Computed values

compound	symmetry	case	theory	remark	result	experiment
cubic Al3Yb(111) surface	Pm-3m, cubic	9.7 Å slab	hybrid DFT (HSE06)	-	work function Φ 3.63 eV	-
tetragonal ZnMg2Sc2	I4/mmm, tetragonal	-	DFT (r2SCAN)	-	hyperbolic bandwidth 0.00 eV; average interband dielectric loss factor ε″ over the 800–2500 nm band 44	-
face-centered cubic Rh(111) on a tetragonal InGaP2(100) [zincblende (110)] substrate	-	-	r²SCAN+rVV10	-	shortest interatomic distance across the interface 2.19 angstrom; interface dipole Δ 0.839 eV	-
crystalline Cr3Hf/a-ZrO2 stack, with 4.5 O/nm² at the interface	-	-	DFT (r2SCAN)	a learned potential made the glass; this method failed its lab check	gate electrode EWF 3.661 eV	-
foordite (Nb2SnO6)	-	oxygen vacancy (V(O)), on the 8f position with (x, y, z) = (0.07, 0.08, 0.59)	r²SCAN with HSE06 band edges	further charges may be stable	zero-phonon line for hole capture in charge state 0 1.70 eV; Franck-Condon shift dFC for capture of a hole by a center of charge 0 0.52 eV; mean energy of the phonons coupled to hole capture by a centre of charge 0 47 meV; lower-bound estimate of the Huang–Rhys parameter S for hole trapping in charge state 0 11.0; luminescence peak if a centre of charge 0 captures a hole radiatively 1.18 eV	-
HfRuCoZn	F-43m	on the lattice of HfRuCoAl	DFT (LDA)	-	density of states N(E) averaged over approximately EF ± 0.2 eV 0.953 states/eV per atom; average vF 2.882 10⁵ m/s; highest spin moment of any atom 0.000 Bohr magnetons	-
orthorhombic ScRbCl4	Pbcn, orthorhombic	-	r²SCAN+rVV10 shifted to the HSE06 gap	-	refractive index at 589 nm for light polarized along a 1.67; nb(589 nm) 1.68; refractive index along the c axis at 589 nm 1.65	-
hexagonal ZnCaGe	P6_3/mmc, hexagonal	-	HSE06 with spin–orbit coupling	-	intrinsic Seebeck coefficient at 300 K with DOS scattering 92 uV/K; intrinsic Seebeck coefficient at 600 K with DOS scattering 72 uV/K; intrinsic Seebeck coefficient at 900 K with DOS scattering 64 uV/K	-
3R-CaSi2	-	-	DFT (r2SCAN)	without LO-TO splitting	highest Γ-point phonon frequency 424 cm⁻¹	CaSi2 (layered Zintl phase, R-3m): highest zone-centre phonon 415 cm⁻¹ (powder, Raman spectroscopy)
tetragonal AlGa2InP4	P-42m, tetragonal	-	DFT (r2SCAN)	-	minimum optical phonon frequency ω_min at the Γ point (imaginary modes negative) 86.42 cm⁻¹; lattice thermal conductivity at 300 K, averaged over x, y and z 44.92 W m-1 K-1; in-plane (⊥ c) lattice thermal conductivity at 300 K 43.81 W m-1 K-1; phonon thermal conductivity along the c-axis at 300 K 47.16 W m-1 K-1; average κL at 300 K (isotopically pure) 45.82 W m-1 K-1	-
YAu2Al3	C2/m	-	DFT (r2SCAN)	-	plasma frequency ωp 3.82 eV; rms Fermi velocity ⟨v_F²⟩^(1/2) 5.99 ×10⁵ m/s; ρ0λ product 21.9 ×10⁻¹⁶ Ω m²; smallest principal plasma frequency 2.64 eV; largest principal plasma frequency 5.29 eV; resistivity–mean free path product along the best axis 12.1 ×10⁻¹⁶ Ω m²	-
tetragonal In2IrCoLa6	I4/mmm, tetragonal	-	DFT (r2SCAN)	-	spectral reflectance R(λ) at 450 nm 45 %; spectral reflectance R(λ) at 550 nm 55 %; spectral reflectance R(λ) at 633 nm 54 %; spectral reflectance R(λ) at 650 nm 54 %	-
hexagonal AuCaSb	P6_3/mmc, hexagonal	-	G0W0 from HSE06 with spin-orbit coupling	-	signed inversion gap at the G0W0 level (negative when bands are inverted) -0.96 eV; classification margin from one-shot GW 0.96 eV; lasting inversion energy E_inv at the G_0W_0 level -0.96 eV	-
orthorhombic BiCdSr2As	Cmc2_1, orthorhombic	-	r²SCAN+rVV10	-	electron effective mass m* 0.10 m_0	-
LaNi5 contact to 4H-SiC(000-1)	-	-	DFT (r2SCAN)	-	interfacial energy σ 1.12 J/m^2	-
rhombohedral ZnHgSSe	R3m, rhombohedral	(0001) in-plane biaxial strain of +1.5%	DFT (LDA)	-	average volume per atom 23.5 Å^3/atom	-